First-principles data

Formula  Symmetry  System  measured  Functional  Remark  Result
amorphous In56Ga24Zn20 oxide  -  -  -  r2SCAN+rVV10  a learned potential made the glass  ρ 6.25 g/cm^3
Mo2SiSe2S4  P21/c, #14  -  -  DFT-r2SCAN  -  mass density 3.90 g/cm^3; decomposition energy (negative if stable) 18 meV/atom; atomisation energy per atom 4.46 eV/atom
TiNbCo2Si2  Cm, #8  -  -  DFT-r2SCAN  -  mass density 5.949 g/cm^3; average nearest-neighbor distance 2.387 Å; Nb–neighbour distance averaged over the 10 closest atoms 2.714 Å; Ti–neighbour distance averaged over the 10 closest atoms 2.690 Å
NiAl4Sn  P4/mmm, #123  -  -  DFT-r2SCAN  -  mass density 4.295 g/cm^3; average nearest-neighbor distance 2.506 Å; a 4.083 Å; cell parameter along the c axis 6.617 Å; mean distance between the tin site and the 8 closest atoms 2.838 Å
ScTa2S6  P-31m, #162  -  -  r2SCAN+rVV10  -  mass density 5.39 g/cm^3; decomposition energy (negative if stable) 27 meV/atom; atomisation energy per atom 5.78 eV/atom; density of states at the Fermi energy 0.44 per eV per atom
LaAlAs2  P21/c  -  -  r2SCAN+rVV10  -  mass density 4.94 g/cm^3; atomisation energy per atom 4.61 eV/atom
cristobalite-like boron phosphate  -  -  density 2.807 g/cm³ (tetragonal, X-ray density, hydrothermally grown)  DFT-r2SCAN  -  mass density 2.79 g/cm^3; decomposition energy (negative if stable) -185 meV/atom; atomisation energy per atom 5.97 eV/atom
chalcopyrite NaPN2  I-42d, #122  -  a = 4.972, c = 6.976 Å (quoted from Landskron et al.)  DFT-r2SCAN  -  mass density 3.171 g/cm^3; average nearest-neighbor distance 1.829 Å; a 4.959 Å; cell parameter along the c axis 6.983 Å; mean distance between the sodium site and the 4 closest atoms 2.396 Å
Hf3ON3  Pm-3m  -  -  DFT-r2SCAN  -  mass density 11.44 g/cm^3; decomposition energy (negative if stable) 622 meV/atom; atomisation energy per atom 6.88 eV/atom; density of states at the Fermi energy 0.30 per eV per atom
amorphous Ta2O5–HfO2 (61.3 mol% Ta2O5, 38.7 mol% HfO2)  -  -  -  r2SCAN+rVV10  a learned potential made the glass  ρ 7.954 g/cm^3; E-modulus 100.809 GPa; cation coordination number (mean) 5.839; average bond distance 2.002 Å; ΔE_form -3.178 eV/atom
HgSnBi2  P4/mmm, #123  -  -  DFT-r2SCAN  -  mass density 9.938 g/cm^3; average nearest-neighbor distance 3.296 Å
Ga3P4  P21, #4  no spin  -  r2SCAN+rVV10  -  mass density 4.04 g/cm^3; atomisation energy per atom 3.73 eV/atom; density of states at the Fermi energy 0.025 per eV per atom
CaPt2Si2  P4/nmm, #129  -  -  DFT-r2SCAN  elastically unstable  mass density 9.30 g/cm^3
Mg5Pt10Si16  F-43m, #216  -  -  DFT-r2SCAN  -  mass density 8.36 g/cm^3; decomposition energy (negative if stable) -4 meV/atom; atomisation energy per atom 5.14 eV/atom; density of states at the Fermi energy 0.17 per eV per atom
Na2PbSn(SO4)3  P213, #198  -  -  DFT-r2SCAN  -  mass density 4.03 g/cm^3; decomposition energy (negative if stable) 39 meV/atom; atomisation energy per atom 4.37 eV/atom
Ba2Zn4AlSn3  P-4m2, #115  -  -  DFT-r2SCAN  -  mass density 6.19 g/cm^3